Simulation summary

CoFe2TcO6 [Pna21]
functional: r2SCAN+U
theoretical VBM–CBM gap: 1.2 eV

LaYNi4 [F-43m]
functional: DFT-PBEsol
theoretical density: 8.39 g/cm3
DOS at EF: 0.44 per eV per atom

silver niobium oxide [P4mm]
functional: vdW-DF-cx
net magnetic moment μ: 0.0 μB per atom

Nb4N5 [I4/m]
functional: DFT-r2SCAN
theoretical density: 7.24 g/cm3
decomposition energy ΔEd (compound minus competing phases): 26 meV/atom
crystal binding energy relative to isolated atoms: 6.75 eV/atom
DOS at EF: 0.20 per eV per atom

BaScF5 [C2/m]
functional: DFT-r2SCAN
theoretical density: 4.44 g/cm3
crystal binding energy relative to isolated atoms: 5.70 eV/atom

Li3Ni3MnO8 [C2/m]
functional: r2SCAN+U
mean atomic volume: 9 A^3/atom

RbSrI3 [Pnma]
functional: DFT-r2SCAN
formation energy per atom: -1.9 eV/atom

Ba2ScRuO6 [Fm-3m]
functional: r2SCAN+rVV10
formation energy per atom: -2.8 eV/atom

NbWAl10 [P312], +3% biaxial strain in (0001), no Poisson relaxation
functional: DFT-r2SCAN
ΔE vs. the undeformed cell: 24.45 meV/atom
average in-plane stress (tensile positive): 7.821 GPa

Ca2IrZn3 [R-3m]
functional: r2SCAN+rVV10
formation energy per atom: -0.4 eV/atom

IrSbS [Pmn2_1]
functional: DFT-r2SCAN
mean atomic volume: 19 A^3/atom
expt.: IrSbS (Pca21): volume 18.23 Å³/atom (diffraction)

zinc(II) selenide, pressure: 1.5 GPa
functional: Stillinger-Weber (force field)
mean atomic volume: 22 A^3/atom
expt.: ZnSe (F-43m) at ambient pressure: volume 22.55 Å³/atom (diffraction)